Simulation summary

We ran HSE06 on Sr₂HfSi₂O₈ [R3̄m] and found that its calculated band gap is 4.8 eV. We ran r²SCAN on LBO (LiB3O5) [Pna21] and found that its calculated band gap is 7.2 eV. In the lab, it shows a band gap of 7.75 eV (298 K, direct). When Co₉AgCu₂ [P1̄] is calculated with r²SCAN, the calculated band gap is 0.0 eV. When Al₂BP₃ [Imm2] is calculated with r2SCAN+D3(BJ), the calculated band gap is 1.2 eV. When chalcopyrite AgAlSe2 [I-42d] (-1% uniaxial strain along [001]) is calculated with PBEsol, the calculated band gap is 1.1 eV. Experiment gives unstrained AgAlSe2 (I-42d) a band gap of 2.7 eV (powder, diffuse reflectance). When KBa2HfTaO7 [P4/mmm] is calculated with HSE06, the calculated band gap is 2.3 eV. We ran HSE06 on Sn₅S₂SeTe₂ [C2/m] (in the Pb₅S₂SeTe₂ lattice) and found that its calculated band gap is 0.3 eV. We ran HSE06 on Mn₂Ru₅RhGa₄ [Cm] (biaxially strained by +2% in the (010) plane) (remark: not the ground state) and found that its calculated band gap is 0.0 eV. When NaPuGe2Br8 [P2/m] is calculated with HSE06, the calculated band gap is 2.7 eV. We ran HSE06 on AlB₂P₃ [P3m1] (at p = 10 GPa) and found that its calculated band gap is 0.0 eV. When Tl₂AgVS₄ [C2/c] is calculated with r2SCAN+rVV10, the calculated band gap is 1.3 eV. We ran r²SCAN on LaRuGe₃ [I4mm] and found that its calculated band gap is 0.0 eV. We ran HSE06 on NH₄SbF₆ [C2/c] and found that its calculated band gap is 7.7 eV. We ran r²SCAN on alpha-BaZrP2O8 [C2/m] and found that its calculated band gap is 5.0 eV. We ran HSE06 on MgCdTe2 [Pm] and found that its calculated band gap is 2.1 eV. We ran r²SCAN on Sc₈CSe₃S₄ [R3̄m] and found that its calculated band gap is 0.0 eV.